At the r²SCAN level, monoclinic Sc₂OSe₂ (C2/m, no. 12) shows a theoretical energy band gap of 1.41 eV.
According to SCAN, tetragonal K₂SrSiO₄ (I-42m, no. 121) has a theoretical energy band gap of 3.68 eV.
At the HSE06 level, hexagonal SrCa₂Y₆O₁₂ (P-6, no. 174) shows a theoretical energy band gap of 4.93 eV.
At the GW (G₀W₀@r2SCAN) level, monoclinic BiInS (C2/m, no. 12) shows a theoretical energy band gap of 1.12 eV.
According to HSE06, monoclinic CuNbO₃ (C2/m, no. 12) has a theoretical energy band gap of 2.37 eV. In experiments on CuNbO3 (C2/m), the band gap is 1.89 eV (powder, diffuse reflectance).
According to HSE06, orthorhombic Ga₄N₃As (Pmm2, no. 25) has a theoretical energy band gap of 0.00 eV.
According to HSE06, triclinic Ga₂AlIn₃N₆ (P1, no. 1) has a theoretical energy band gap of 1.72 eV.
According to r²SCAN, cubic Pd₁₇Se₁₅ (Pm-3m, no. 221) (without spin polarization) has a theoretical energy band gap of 0.00 eV. Experiment gives Pd17Se15 (Pm-3m) a band gap of 0 eV (a metal, no gap).
According to r²SCAN, tetragonal Cu₃GaTe₂I₂ (P-4m2, no. 115) has a theoretical energy band gap of 0.56 eV.
At the HSE06 level, tetragonal Cd₂SeO (P-4m2, no. 115) shows a theoretical energy band gap of 0.42 eV.
At the r²SCAN level, tetragonal CaZrIr₂ (P4/mmm, no. 123) shows a theoretical energy band gap of 0.00 eV.
At the HSE06 level, zinc-blende beryllium sulfide (F-43m, no. 216) (+2% (001) biaxial strain, out-of-plane dimension fixed) shows a theoretical energy band gap of 3.99 eV. As measured, unstrained BeS (F-43m) has a band gap of 5.5 eV.
At the HISS level, tetragonal NiSiGe (P4/nmm, no. 129) (1/1 superlattice) shows a theoretical energy band gap of 0.00 eV.
At the r2SCAN0 level, monoclinic Mg₁₅BeO₁₆ (Cm, no. 8) shows a theoretical energy band gap of 7.82 eV.
At the r2SCAN+D3(BJ)-ATM level, triclinic CaGe₂O₅ shows a theoretical energy band gap of 3.54 eV.
According to mBJ, rhombohedral ordered Si₀.₂Ge₀.₈ (R-3m, no. 166) (at a pressure of 3 GPa) has a theoretical energy band gap of 0.94 eV. As measured, Si0.2Ge0.8 (diamond, random alloy, Fd-3m) at ambient pressure has a band gap of 0.85 eV (300 K).
At the HSE06 level, β-strontium orthosilicate shows a theoretical energy band gap of 6.34 eV.
At the GW (G₀W₀@HSE06) level, orthorhombic B₃P₂N (Cmcm, no. 63) shows a theoretical energy band gap of 0.57 eV.
At the HSE06 level, the (11-20) surface of BaLaAu4 (P6/mmm) (7.1 Å film) shows a theoretical energy band gap of 0.00 eV.
At the DD-r2SCANH with spin-orbit coupling level, triclinic ordered W₀.₅Mo₀.₅S₄ (P1, no. 1) shows a theoretical energy band gap of 1.89 eV.
According to HSE06, tetragonal Ag₂GaBSe₄ (I-4, no. 82) has a theoretical energy band gap of 1.99 eV.
At the HSE06 level, monoclinic ScNb₂O₆ (P2₁/c, no. 14) shows a theoretical energy band gap of 0.00 eV.
At the r²SCAN level, orthorhombic Pt₂Ag₅Au₅ (Pmmm, no. 47) (uniaxially strained by +1% along [010]) shows a theoretical energy band gap of 0.00 eV.
At the HSE06 level, orthorhombic CsRb₂AlSb₂ (Ibam, no. 72) shows a theoretical energy band gap of 1.14 eV.